{"formula": "La3ONSe2", "sg": "C2/m", "xc": "r2SCAN", "formation energy per atom [eV per atom]": -2.6}
{"formula": "HfGe2N4", "sg": "Pnma", "xc": "r2SCAN", "formation energy per atom [eV per atom]": -0.7}
{"formula": "bismuth copper sulfide Bi2CuS3", "sg": "P-1", "xc": "r2SCAN+rVV10", "formation energy per atom [eV per atom]": -0.3}
{"formula": "CuIn3P2S2", "sg": "P-4m2", "xc": "r2SCAN+rVV10", "formation energy per atom [eV per atom]": -0.5}
{"formula": "Y2WN4", "sg": "Pnma", "xc": "r2SCAN", "formation energy per atom [eV per atom]": -1.5}
{"formula": "NaInNpBr6", "sg": "P-31c", "xc": "r2SCAN+U", "formation energy per atom [eV per atom]": -1.5}
{"formula": "Sc3HfPt4 intermetallic", "sg": "Pmmm", "xc": "r2SCAN", "formation energy per atom [eV per atom]": -1.2}
{"formula": "Sn5Ge4Si3", "sg": "P3m1", "xc": "r2SCAN", "formation energy per atom [eV per atom]": 0.1}
{"formula": "PbUCl6", "sg": "P-31c", "xc": "r2SCAN+U", "formation energy per atom [eV per atom]": -1.8}
{"formula": "LaWBO6", "sg": "P21", "xc": "r2SCAN", "formation energy per atom [eV per atom]": -2.9}
{"formula": "Ti2RuNi2Ag5 intermetallic", "sg": "P4/mmm", "xc": "PBEsol", "formation energy per atom [eV per atom]": 0.3}
{"formula": "Ag4Al intermetallic", "sg": "R-3m", "xc": "MACE-MPA-0 (machine-learned potential)", "formation energy per atom [eV per atom]": 0.0}
{"formula": "tristrontium diarsenate", "sg": "R-3m", "xc": "r2SCAN", "formation energy per atom [eV per atom]": -2.5, "measured": "formation enthalpy = -800.7 kcal/mol (single crystal, 298 K)"}
{"formula": "ordered NiTe0.5Se1.5", "sg": "R-3m", "case": "isolated sheet, 1-layer", "xc": "SevenNet-l3i5 (machine-learned potential)", "remark": "doubtful: it includes the strain energy of another functional's geometry", "formation energy per atom [eV per atom]": -0.2}
{"formula": "franklinite (zinc iron oxide)", "xc": "r2SCAN+D4", "formation energy per atom [eV per atom]": -1.7, "measured": "formation enthalpy = -1188 kJ/mol (298.15 K, assessed experimental thermochemistry)"}
{"formula": "copper vanadium oxide Cu2VO5", "sg": "P21/c", "xc": "r2SCAN+U", "formation energy per atom [eV per atom]": -1.3}
{"formula": "hafnium monosilicide", "sg": "F-43m", "xc": "MS-PBEl", "formation energy per atom [eV per atom]": 0.6, "measured": "HfSi (Pnma): formation enthalpy = -34 kcal/mol, or -0.737 eV/atom (298 K, listed as formation energy)"}
{"formula": "Cr3SBr7", "sg": "P3m1", "xc": "r2SCAN+U+rVV10", "formation energy per atom [eV per atom]": -1.0}
{"formula": "Sc2MgPd4In intermetallic", "sg": "P4/mmm", "xc": "r2SCAN", "formation energy per atom [eV per atom]": -0.9}
{"formula": "indium zirconium chloride In2ZrCl6", "sg": "P-3m1", "xc": "LDA", "remark": "doubtful: it includes the strain energy of another functional's geometry", "formation energy per atom [eV per atom]": -1.5}
{"formula": "TiTaWIr", "sg": "F-43m", "xc": "r2SCAN", "formation energy per atom [eV per atom]": -0.5}
{"formula": "Bi2Ge2O7", "sg": "Fd-3m", "xc": "HSE06", "formation energy per atom [eV per atom]": -1.4}
{"formula": "BaY3(BO3)4", "sg": "R32", "xc": "r2SCAN", "formation energy per atom [eV per atom]": -3.1}
{"formula": "Sn2HfGeO6", "sg": "R3", "xc": "r2SCAN+rVV10", "formation energy per atom [eV per atom]": -2.3}